| Crystal | Symmetry | Case | Method | Result | expt. |
|---|---|---|---|---|---|
| LaIrGe2 | Cmcm, #63 | - | r2SCAN | color coordinate L* 73; CIELAB a* 3; b* value 4; chroma C* 5 | - |
| Tl2BeSnF6 | P1 | - | r2SCAN | splitting of the top two valence bands 1.07 eV | - |
| Pr2ZnMnO6 | C2/m, #12 | - | r²SCAN+U | 2p-projected electron count per O site in the occupied bands 5.0; occupied O 2p band center relative to the valence band maximum -2.37 eV | - |
| SrY2Zr6N9 | C2/m, #12 | compare: mixture | LDA against the same mixture relaxed again | LDA energy relative to the mixture of competing phases 19 meV/atom | - |
| BaZrV2O8 | C2/m, #12 | - | r2SCAN | avg. Bader vol. (Ba) 26.0 Å^3; avg. Bader vol. (Zr) 10.1 Å^3; avg. Bader vol. (V) 7.7 Å^3; avg. Bader vol. (O) 17.6 Å^3 | - |
| Tl2Pu2TiS6 | C2/m, #12 | - | r²SCAN+rVV10 | μ_0M 0.40 T | - |
| ordered Cd0.5Zn0.5Se0.5S0.5 | R3m, #160 | - | an optimally tuned hybrid with spin-orbit coupling | calculated band gap E_g 2.04 eV | Cd0.5Zn0.5Se0.5S0.5 (wurtzite, P63mc): band gap 2.45 eV (film, 300 K, optical transmission) |
| Ti3Ni3Ge2Si | P-62m, #189 | - | r2SCAN | formation energy -0.73 eV/atom | - |
| Ag4TeS5 | I4/m | - | r2SCAN | formation energy -0.04 eV/atom | - |
| NaPaP2 | R-3m | - | r²SCAN shifted to the HSE06 gap | calculated absorption edge offset above E_g 0.11 eV; lowest photon energy with direct absorption coefficient α_dir ≥ 10 μm⁻¹ 2.09 eV; coefficient of direct absorption for 589 nm light 11 per μm; ideal solar cell efficiency for a 0.5 μm thick absorber with direct absorption only 20.4 % | - |
| LiMgPdSn-type MnFeNiGa | - | - | r2SCAN | 4s-projected electron count per Ga site in the occupied bands 1.3; centre of gravity of the occupied Ga 4s states with respect to the Fermi energy -7.59 eV; 4p-projected electron count per Ga site in the occupied bands 2.8; centre of gravity of the occupied Ga 4p states with respect to the Fermi energy -3.75 eV | - |
| SrRhF6 (11-20) | R-3m, #166 | slab thickness = 3.6 Å | HSE06 | maximum local spin moment 0.687 Bohr magnetons | - |